Calculated properties

r²SCAN gives Co6FePt12 (R-3) a volume of 14.0 Å3/atom.
r²SCAN predicts that Au2GaPd (Fmmm) has a density of states at the Fermi level with spin-orbit coupling of 0.33 per eV per atom.
r²SCAN gives AgPbTm (P-62m) a N_5d(EF) of Tm in states/(eV·Tm atom) of 0.26, a N_4d(EF) of Ag in states/(eV·Ag atom) of 0.013, a N_6s(EF) of Pb in states/(eV·Pb atom) of 0.002 and a N_6p(EF) of Pb in states/(eV·Pb atom) of 0.076.
r2SCAN+U predicts that alpha-Cr2O4Sr (at 300 K) has a 50% thermal conductivity accumulation frequency at 100 nm grain size of 153 cm⁻¹ and a 90% thermal conductivity accumulation frequency at 100 nm grain size of 300 cm⁻¹.
r²SCAN predicts that Ge4Ir3La2Pt (P-4m2) has an unscreened intraband plasma energy of 3.81 eV, a smallest eigenvalue of the unscreened plasma frequency tensor of 1.71 eV, a lowest volume plasmon energy Ep of 16.10 eV, a quasi-static Q_LSPR (−ε1/ε2) at 633 nm of 0.19, an opaque-surface solar absorptance α_sol of 44 % and a visible light transmission (VLT) through a 10 nm film of 36 %.
SOGGA predicts that CdNZnZr4 (P-1) (remark: doubtful: it includes the strain energy of another functional's geometry) has a ΔHf of -0.70 eV/atom.
HSE06 with spin–orbit coupling predicts that CB electrons in Cu2S5Sr2Zr (C2/m) has a thermopower at 600 K for a doping level of 1e+18 cm⁻³ of -567 μV K⁻¹, a thermopower at 600 K for a doping level of 1e+19 cm⁻³ of -371 μV K⁻¹, a thermopower at 600 K for a doping level of 1e+20 cm⁻³ of -190 μV K⁻¹ and a thermopower at 600 K for a doping level of 1e+21 cm⁻³ of -55 μV K⁻¹.
GGA-PBEsol gives Ta2NbAu6Ga3 (Cmmm) a ΔHf of -0.13 eV/atom.
r²SCAN predicts that CuPdSr2 (P21/m) has a ρλ product along the least favorable axis of 34.9 ×10⁻¹⁶ Ω m².
r²SCAN predicts that CuAl2-type iron digermanide has a spin polarisation near the Fermi level of -8.19 % and a largest single-site spin moment (m_max) of 1.965 Bohr magnetons. In experiments on it, the ordered moment is 1.2 μB (tetragonal Al2Cu type, for Fe).
r²SCAN gives PtPd2Ga (P4/mmm) a bulk modulus K of 199 GPa.
HSE gives C10H10Cl2CuN2 (P21/c) a calculated band-gap energy of 3.43 eV.
r2SCAN+U predicts that Cu3LaO12Ti4 (Im-3) has a calculated energy gap Eg in the insulating spin channel of 1.44 eV.
r²SCAN predicts that Ni2Pd6Pt (C2/m) has a μ_Ni of 1.18 Bohr magnetons and a μ_Pt of 0.33 Bohr magnetons.
r2SCAN+U predicts that Ba2MnMoO6 (R-3m) has an electron effective mass mn* (density of states) of 1.7 m_e, an effective conduction band density of states (300 K) of 5.8e+19 cm⁻³, an energy difference from the first conduction band to the next with the same spin of 0.05 eV, a hole eff. mass of 4.5 m_e, a DOS effective mass m*_DOS (holes) of 5.6 m_e and an effective density of states in the valence band at 300 K of 3.3e+20 cm⁻³.
r2SCAN+rVV10 and r2SCAN predicts that thallium bismuth telluride (TlBiTe2) (R-3m) has a Fröhlich coupling constant α for electrons of 0.360, a binding energy of the electron polaron of 5.1 meV, an electron polaron effective mass of 0.13 m_e and an effective LO phonon energy ħω_LO of 14 meV.